Fe2Co2NiPt3 (space group Fmmm); PET-OMat-S (machine-learned potential); transverse elastic wave velocity in the polycrystal 2.688 km/s; elastic Debye temperature θ_D 376.7 K
Sr3Cu2Zn2As4 (space group P-3m1); r2SCAN meta-GGA; u_rms,∥c(Sr, 298 K) 0.091 Å; rms vibrational amplitude of strontium in a direction perpendicular to c at 298 K 0.092 Å; u_rms,∥c(Cu, 298 K) 0.103 Å; rms vibrational amplitude of copper in a direction perpendicular to c at 298 K 0.093 Å; u_rms,∥c(Zn, 298 K) 0.107 Å; rms vibrational amplitude of zinc in a direction perpendicular to c at 298 K 0.104 Å
C6H9ClN2O2 (space group C2/c); r2SCAN + SOC; spin-orbit-induced spin splitting in the valence band 0.00 meV; valence-band linear Rashba/Dresselhaus spin-splitting coefficient 0.00 eV Å; CB spin splitting 0.00 meV; conduction-band spin-splitting coefficient α 0.00 eV Å
a-Zn0.57In0.29Ga0.14O1.21; r2SCAN meta-GGA (remark: a learned potential made the glass); DC dielectric constant 13.817
Na3MoO4Cl (space group P4/nmm), at a temperature of 300 K; r2SCAN meta-GGA; phonon thermal conductivity in the a direction inside one 100 nm grain 1.2 W/m·K; grain-interior phonon thermal conductivity parallel to b at 100 nm grain size 1.2 W/m·K; intragrain lattice thermal conductivity along c for a grain size of 100 nm 1.0 W/m·K
AgCuMgSiS4 (space group I-4); HSE06 hybrid DFT; atomic volume 20.4 A^3/atom
C22H32NiO4P2S4 (space group P-1); r2SCAN+rVV10; C11 25.8 GPa; C12 8.6 GPa; C13 8.3 GPa; C22 16.3 GPa; C23 9.4 GPa; C33 13.6 GPa
C6H8O4 (space group P-1); HSE06+D3; calculated direct band gap 4.831 eV; direction-averaged hole mass m_h (harmonic mean) 3.423 m₀
Na3Tl(PO4)2 (space group C2/m); r2SCAN shifted to the HSE06 gap; absorption threshold for vertical transitions at α = 1 μm⁻¹ 4.43 eV; calculated E_onset − E_g 0.82 eV; absorption threshold for vertical transitions at α = 10 μm⁻¹ 4.75 eV; 589 nm absorption coefficient due to k-conserving transitions 0.00 per μm; theoretical maximum power conversion efficiency of a 0.5 μm thick solar cell from direct absorption 0.0 %
Ag2CdSiTeS3 (space group Cm); PBEsol, with HSE06's band energies; relative contribution of acoustic phonons to the resistivity for conduction electrons, to the nearest 5 per cent 0.00 %; electron momentum relaxation time 46 fs; electron mobility along the highest-mobility axis (full matrix elements) 400 cm²/Vs; thermopower magnitude at an electron density of 10¹⁸ cm⁻³ from the same model 270 uV/K; DOS effective mass m*_d of electrons with HSE06 band energies 0.20 m₀; hole transport relaxation time τ_h 11 fs
a-Ga0.14Ge0.29Te0.17Se0.4; r2SCAN+rVV10 (remark: a learned potential made the glass); harmonic heat capacity at 500 K 0.292 J/g·K; harmonic heat capacity at 600 K 0.293 J/g·K
InSb5Te9 (space group P31m); HSE12s; calculated VBM–CBM gap 0.39 eV
Pd6Te (space group R-3m); GFN1-xTB (tight binding); lowest optical-branch frequency at the BZ center (negative for an imaginary mode) 70.17 1/cm
Rb3AgS2 (space group R-3c); r2SCAN+rVV10; energy offset between the first and second valence bands 0.00 eV
Zr2Cu3In2 (space group R-3m); DFT (PBEsol); second-order elastic constant C33 142.2 GPa; second-order elastic constant C44 23.38 GPa; Poisson's ratio from the Hill-averaged bulk and shear moduli 0.380; polycrystalline P-wave velocity 4.226 km/s; transverse elastic wave velocity in the polycrystal 1.862 km/s; elastic Debye temperature θ_D 238.6 K
Co2BeGe (space group Fm-3m); r2SCAN meta-GGA; volume-specific absorption cross-section σ_abs/V of a small sphere in H₂O (400–700 nm) 18 μm²/μm³; volume-specific absorption cross-section σ_abs/V of a small sphere in H₂O (700–1350 nm) 6.1 μm²/μm³
a-Ge0.22Si0.14Te0.12Se0.52; r2SCAN meta-GGA (remark: a learned potential made the glass); DC dielectric constant 9.706
Y2Au6Zn (space group P-3m1); r2SCAN meta-GGA; plasma frequency ω_p 5.12 eV; RMS Fermi velocity 7.41 ×10⁵ m/s; resistivity–mean free path product (ρλ) 14.7 ×10⁻¹⁶ Ω m²; lowest plasma frequency ω_p 4.83 eV; maximum Drude plasma frequency 5.26 eV; resistivity scaling figure of merit ρλ for the best axis 14.2 ×10⁻¹⁶ Ω m²
Li2VGeO5 (space group P4/nmm); r2SCAN meta-GGA; largest local spin magnetic moment μ_spin 0.776 μB
GeIrTe (space group Pbca); HSE06 hybrid DFT; calculated VBM–CBM gap 0.96 eV
CuGe2As3 (space group Cc), (13-3) facet; r2SCAN meta-GGA; surface energy γ 0.72 J/m²
CoSb3(PO4)6 (space group P1); HSE06 hybrid DFT; calculated smallest valence-to-conduction band separation at the same k-point 3.48 eV; calculated band-gap energy (incl. SOC) 3.46 eV
AgP15 (space group P-1), P vacancy, site 2i at 0.37 0.55 0.63; r2SCAN+rVV10 with HSE06 band edges (remark: further charges may be stable); zero-phonon line for hole capture in charge state -1 0.94 eV; reorganisation energy λ for hole capture by a centre of charge -1 0.17 eV; mean energy of the phonons coupled to hole capture by a centre of charge -1 23 meV; lower limit on the Huang–Rhys factor for hole capture by a center of charge -1 7.4; classical barrier ΔE_b for non-radiative hole capture in the -1 charge state 0.85 eV; free-to-bound emission peak (radiative hole capture, initial q = -1) 0.77 eV
Ag2Hg2I3 (space group C2/m); r2SCAN+rVV10; spectral reflectance R(λ) at 450 nm 24 %; spectral reflectance R(λ) at 550 nm 19 %; spectral reflectance R(λ) at 633 nm 18 %; spectral reflectance R(λ) at 650 nm 18 %
Tb4GaSbS9 (space group Aea2); HSE06, corrected for spin-orbit coupling; formation energy -1.73 eV per atom
GeW2O6 (space group P21/m); r2SCAN meta-GGA; atomic volume 14.4 A^3/atom
BaPt2 (space group Fd-3m), Ba and Pt on each other's sites, charge: 0; r2SCAN meta-GGA; antisite pair formation energy (nearby sites) 4.29 eV
Ra2GdOsO6 (space group Fm-3m); HSE06 hybrid DFT; calculated smallest valence-to-conduction band separation at the same k-point 2.07 eV
Hf3Ti3Ni4Zn2 (space group I4/mmm), I4/mmm order with 78% unlike pairs; r2SCAN meta-GGA; formation energy -0.29 eV per atom
hexagonal gallium(III) sulfide (space group P61), sulfur vacancy, 6a site, fractional coordinates 0.0, 0.35, 0.87, growth limit where the defect forms most readily; r2SCAN with HSE06 band edges (remark: further charges may be stable); formation energy in the +2 charge state with the Fermi level at the valence band maximum -0.39 eV; formation energy in the +1 charge state with the Fermi level at the valence band maximum 1.03 eV; formation energy in the 0 charge state with the Fermi level at the valence band maximum 1.46 eV
BaCO3 (barium carbonate) (space group Cmcm), (010) facet; r2SCAN meta-GGA; surface energy γ 0.29 J/m²
beta-tin (space group I41/amd), (100) in-plane biaxial strain of +1.2%; r2SCAN meta-GGA; dimensionless electron–phonon coupling λ_el-ph 0.902; electronic MFP λ_e (T = 300 K) 7.732 nm [expt.: unstrained Sn (I41/amd): electron–phonon coupling constant 0.6 (by McMillan's formula, inverted McMillan formula from Tc and the Debye temperature)]